Computed values

DFT (PBEsol) predicts that B5N2P2Sb (R3m) (remark: doubtful) has a mean density of states in a window of roughly ±0.2 eV centred on EF of 0.135 states/eV per atom. When Sr2CaWO6 (P21/c) is measured, the band gap is 3.6 eV (powder, diffuse reflectance). r2SCAN meta-GGA gives Sr₂CaWO₆ (strontium calcium tungsten oxide) (P2₁/c, no. 14) a computed energy gap of 3.59 eV. r2SCAN meta-GGA predicts that SrAgGe2 (Pnma) has an unscreened Drude plasma energy of 3.16 eV, a minimum unscreened plasma energy over polarizations of 1.87 eV, an energy of the lowest-lying plasmon of 12.94 eV, a solar-weighted absorptance of an optically thick sample of 54 %, a T_vis of a 10 nm film of 32 % and a hyperbolic window width of 0.14 eV. HSE06 hybrid DFT gives CsTi(C₂O₄)₂·5H₂O (P2₁/m, no. 11) a computed smallest direct band-gap energy Eg,dir of 3.04 eV. LAK gives Sn₂SSe₃ (Cm, no. 8) a computed smallest direct gap of 1.532 eV. r2SCAN meta-GGA gives Cu₃AsS₄ (I-42m, no. 121) an rms thermal displacement of Cu atoms parallel to c at 298 K of 0.119 Å, an rms displacement of Cu perpendicular to c at 298 K of 0.120 Å, an rms thermal displacement of As atoms parallel to c at 298 K of 0.082 Å, an rms displacement of As perpendicular to c at 298 K of 0.083 Å, an rms thermal displacement of S atoms parallel to c at 298 K of 0.095 Å and an rms displacement of S perpendicular to c at 298 K of 0.094 Å. r2SCAN+rVV10 predicts that LaAuTe (lanthanum gold telluride) (P4/nmm, no. 129) has a computed energy gap of 0.00 eV. HSE06 hybrid DFT gives Ba2CaTa2O8 (R-3m) (remark: doubtful: it includes the strain energy of another functional's geometry) a ΔEf of -2.99 eV atom⁻¹.